First-principles data

BaCrF$_{6}$In in P3m1 | r²SCAN+U | mean net atomic charge of Ba from Bader analysis 1.76 e | mean net atomic charge of In from Bader analysis 0.95 e | mean net atomic charge of Cr from Bader analysis 2.03 e | mean net atomic charge of F from Bader analysis -0.79 e
C$_{3}$GaNSi$_{3}$ in Pm | r2SCAN meta-GGA | ε$_{s}$ 10
GeO$_{2}$ in Ama2 | HSE06 hybrid DFT | electronic dielectric constant 2.50 | real part of the refractive index 1.58 | optical anisotropy Δn 0.008 | below-gap reflectance 0.051 | electronic polarisability 3.89 Å³ per formula unit; vs experimental value: GeO2 (P42/mnm): electronic permittivity = 4.4 (along c); GeO2 (amorphous): refractive index = 1.608 (at 589 nm, 293 K); GeO2 (hexagonal, P3121): size of the birefringence = 0.04
SrCu2Te2 in I4/mmm | BLYP (remark: doubtful) | ⟨ε$_{∞}$⟩ 11.42 | directionally averaged long-wavelength refractive index 3.380
CdMg$_{2}$Se$_{4}$Zn in P3m1 | DFT (PBEsol) | formation energy per atom -0.9 eV/atom
Ba$_{6}$Nb$_{2}$O$_{11}$ in P1, holes | HSE06 + spin-orbit coupling (remark: The holes are so heavy that they may hop rather than move in bands, which the calculation assumes) | 900 K Seebeck coefficient when doped to 1e+18 carriers per cubic centimeter 789 μV K⁻¹ | 900 K Seebeck coefficient when doped to 1e+19 carriers per cubic centimeter 591 μV K⁻¹ | 900 K Seebeck coefficient when doped to 1e+20 carriers per cubic centimeter 392 μV K⁻¹ | 900 K Seebeck coefficient when doped to 1e+21 carriers per cubic centimeter 190 μV K⁻¹
VPd2Pt2 in P4/m, 1 + 1 superlattice | r2SCAN meta-GGA | formation energy per atom -0.3 eV/atom
Pmc21 ScAlN2(110) on Pm-3m NiAl(110) | r²SCAN+rVV10 (remark: an idealized interface; this method failed its lab check) | frozen-ion inverse interfacial capacitance -0.3 m²/F | clamped-ion EOT penalty -0.1 Å